* Ta2CaRa3O9 (P-3m1): DFT-r2SCAN formation energy from the elements -3.3 eV atom⁻¹
* ThGeS (I4/mmm): DFT-r2SCAN formation energy from the elements -1.6 eV atom⁻¹
* NbTaSnTe6 (Cm): r2SCAN+rVV10 formation energy from the elements -0.3 eV atom⁻¹
* TaTi6Sc2N11 (P-1): DFT-r2SCAN formation energy from the elements -1.7 eV atom⁻¹
* AuRhCo (P4/nmm): MACE-MPA-0 (machine-learned potential) formation energy from the elements 0.1 eV atom⁻¹
* Zn5RuLa6 (Immm): DFT-r2SCAN formation energy from the elements -0.3 eV atom⁻¹
* Ta4ZnAlN2 (P-6m2): r2SCAN+D3(BJ)-ATM+SOC formation energy from the elements -0.7 eV atom⁻¹
* AuIrBa4I2 (P2/m): r2SCAN+rVV10 formation energy from the elements -1.1 eV atom⁻¹
* PaCuKSe3 (Cmcm): r2SCAN+rVV10 formation energy from the elements -1.4 eV atom⁻¹
* Cu2CaSi8O20 (P-421c): DFT-r2SCAN formation energy from the elements -2.6 eV atom⁻¹
* ZrTiRu2Rh2Al2 (R-3m): DFT-HSE06 formation energy from the elements -1.2 eV atom⁻¹
* KPbBi (Pnma): r2SCAN+rVV10 formation energy from the elements -0.3 eV atom⁻¹
* Ti2ScRbO6 (P21/m): PBE0 formation energy from the elements -3.2 eV atom⁻¹
* Bi2AcTl3Te6 (C2/m): r2SCAN+rVV10 formation energy from the elements -0.7 eV atom⁻¹
* InSbBr6 (C2): r2SCAN+rVV10 formation energy from the elements -0.8 eV atom⁻¹
* Tl2Te3 (Cc): revPBE+D3 (remark: D3 may have made this false) formation energy from the elements -0.2 eV atom⁻¹; vs measured: Tl2Te3 (C2/c): formation enthalpy = -90.2 kJ/mol (at 298 K, by electromotive force measurements)
* V3CaO6 (P21/c): r2SCAN+U formation energy from the elements -2.7 eV atom⁻¹
* half-Heusler NbIrGe (F-43m): r2SCAN+SOC formation energy from the elements -0.7 eV atom⁻¹
* Sc2NiBaS4 (Cmcm): DFT-r2SCAN formation energy from the elements -2.0 eV atom⁻¹
* RbSeH·H2O (Cmc21): r2SCAN+rVV10 formation energy from the elements -0.9 eV atom⁻¹
* Au4MnHf (C2/m): DFT-r2SCAN formation energy from the elements -0.5 eV atom⁻¹
* InPt4La2Sb3 (P-4m2): DFT-r2SCAN formation energy from the elements -1.0 eV atom⁻¹
* FeCu2Cl6 (Ima2): r2SCAN+U+rVV10 formation energy from the elements -0.8 eV atom⁻¹
* C3H6Se (P21/c): OFR2 (remark: doubtful: it includes the strain energy of another functional's geometry) formation energy from the elements -0.1 eV atom⁻¹